[r2SCAN+U] orthorhombic Fe4O3F5 (space group Imm2, No. 44): hull distance = 37 meV atom⁻¹, density = 4.51 g cm⁻³
[r2SCAN+rVV10] monoclinic Sr6Bi2SbI3 (space group C2/m, No. 12): hull distance = 13 meV atom⁻¹, cohesion energy = 3.50 eV/atom, density = 5.01 g cm⁻³, spin-orbit-corrected formation energy per atom = -1.490 eV/atom
[DFT (r2SCAN)] cubic Sc3Al5O12 (scandium aluminum oxide) (space group Ia-3d, No. 230): hull distance = 27 meV atom⁻¹, cohesion energy = 6.69 eV/atom, density = 3.86 g cm⁻³
[DFT (r2SCAN)] monoclinic KAgBeF5 (potassium silver beryllium fluoride) (space group C2/c, No. 15): hull distance = 27 meV atom⁻¹, cohesion energy = 4.07 eV/atom, density = 3.63 g cm⁻³
[DFT (r2SCAN)] tetragonal Rh2UO6 (rhodium uranium oxide) (space group P4_2/mnm, No. 136): hull distance = 0.0 meV atom⁻¹, cohesion energy = 5.70 eV/atom, density = 8.43 g cm⁻³, spin-orbit-corrected formation energy per atom = -2.019 eV/atom
[r2SCAN+rVV10] tetragonal U2AuSb4 (uranium gold antimonide) (space group P-4m2, No. 115): hull distance = 0.0 meV atom⁻¹, cohesion energy = 4.38 eV/atom, density = 10.38 g cm⁻³
[r2SCAN+rVV10] 2H-gallium antimonide: hull distance = 12 meV atom⁻¹, cohesion energy = 3.11 eV/atom, density = 5.60 g cm⁻³, spin-orbit-corrected formation energy per atom = -0.193 eV/atom; vs observed: GaSb (F-43m): cohesive energy 139 kcal/mol (four-coordinate structure), formation enthalpy -41.9 kJ/mol; GaSb (sphalerite, F-43m): density 5.619 g/cm³
[DFT (r2SCAN)] SnIrTe (space group P21): hull distance = 17 meV atom⁻¹, cohesion energy = 4.60 eV/atom, density = 10.68 g cm⁻³, spin-orbit-corrected formation energy per atom = -0.366 eV/atom
[DFT (r2SCAN)] triclinic CaY2Si3O10 (space group P-1, No. 2): hull distance = 2 meV atom⁻¹, cohesion energy = 6.73 eV/atom, density = 3.85 g cm⁻³
[r2SCAN+rVV10] orthorhombic CrSAt (space group Pmmn, No. 59): hull distance = 23 meV atom⁻¹, density = 6.09 g cm⁻³, spin-orbit-corrected formation energy per atom = -0.700 eV/atom
[DFT (r2SCAN)] triclinic Rb2Rh(NO3)5·H2O (space group P-1, No. 2): hull distance = 0.0 meV atom⁻¹, cohesion energy = 3.86 eV/atom, density = 2.89 g cm⁻³
[r2SCAN+rVV10] monoclinic Cu(NH3)5F2·NH3 (space group P2_1, No. 4): hull distance = 15 meV atom⁻¹, cohesion energy = 3.44 eV/atom, density = 1.71 g cm⁻³
[r2SCAN+U] cubic Cs2NaCeCl6 (cesium sodium cerium chloride) (space group Fm-3m, No. 225): hull distance = 0.0 meV atom⁻¹, density = 3.23 g cm⁻³
[r2SCAN+U] CuCo(PO4)2 (space group P21/m): hull distance = 77 meV atom⁻¹, density = 3.64 g cm⁻³
[DFT (r2SCAN)] tetragonal SrMg3SiN4 (space group I4_1/a, No. 88): hull distance = 0.0 meV atom⁻¹, cohesion energy = 4.60 eV/atom, density = 3.62 g cm⁻³
[DFT (r2SCAN)] Rb3DyTm2O6 (space group C2/m) (remark: 4f levels left out): hull distance = 1 meV atom⁻¹, density = 7.12 g cm⁻³